{"compound": "NiCuSn", "space_group": "P3m1", "method": "DFT (PBEsol)", "density of states within about 0.2 eV of the Fermi level [states/eV per atom]": 0.561, "mean Fermi velocity [10⁵ m/s]": 5.688, "Drude plasma energy (mean over directions) [eV]": 6.330, "Drude plasma energy (in the basal plane) [eV]": 6.350, "Drude plasma energy (along c) [eV]": 6.290, "resistivity times mean free path, ρλ (mean over directions) [10⁻¹⁶ Ω m²]": 8.262}
{"compound": "ordered Sr0.5Ca0.5F2", "space_group": "P4/mmm", "method": "SevenNet-0 (machine-learned potential)", "bulk modulus [GPa]": 71}
{"compound": "ScCl3", "space_group": "R-3", "method": "the Bethe-Salpeter equation (on r2SCAN's bands)", "binding energy of the lowest singlet exciton by the Bethe-Salpeter equation [eV]": 1.520, "height of the first bright exciton above the lowest singlet [meV]": 146, "separation of the lowest singlet from the first that isn't dark [meV]": 16, "total oscillator strength of the first bright exciton [per nm³]": 2.66, "best-polarised oscillator strength of the first bright exciton [per nm³]": 4.0, "height of the lowest singlet exciton above the lowest triplet [meV]": 54.1}
{"compound": "Nb2VRu3", "space_group": "Pmma", "method": "r2SCAN+rVV10", "net moment [μB/atom]": 0.00}
{"compound": "Ag2Sn", "space_group": "Fm-3m", "method": "r2SCAN+D3(BJ)-ATM", "density of states within about 0.2 eV of the Fermi level [states/eV per atom]": 0.375, "mean Fermi velocity [10⁵ m/s]": 11.71}
{"compound": "MnFeH2", "space_group": "P4/mmm", "method": "DFT (r2SCAN)", "energy of formation [eV/atom]": 0.02}
{"compound": "CrThP2O8", "space_group": "P-1", "system": "temperature: 300", "method": "PET-OMat, anharmonic (SCPH), static frequency at 300 K, on a structure that the potential relaxed and DFT didn't", "static frequency of the lowest optical mode at Γ at 300 K by SCPH in a learned potential [cm⁻¹]": 75}
{"compound": "Na2O2", "space_group": "Immm", "expt.": "Na2O2 (P-62m): volume = 12.48 Å³/atom (diffraction)", "method": "DFT (r2SCAN)", "volume [Å³/atom]": 12.9}
{"compound": "lonsdaleite Si(0001) surface", "system": "6.4 Å layer with hydrogen surface passivation", "method": "HSE06@PBE", "surface electron affinity [eV]": 3.27}
{"compound": "ordered Sn0.5Si0.5O2", "space_group": "P-42_1m", "system": "substitutional Ge on the Sn site (GeSn), site fraction 1/4", "method": "DFT (PBE)", "remark": "doubtful: it includes the strain energy of another functional's geometry", "substitution energy [eV]": -0.03}
{"compound": "LiSiBO4", "space_group": "I-4", "method": "hybrid DFT (HSE06)", "theoretical least direct gap [eV]": 9.00, "density [g/cm³]": 2.77}
{"compound": "hexagonal La2O2S", "space_group": "P-3m1", "method": "rSCAN", "hole mass (harmonic mean over directions) [m_e]": 1.574}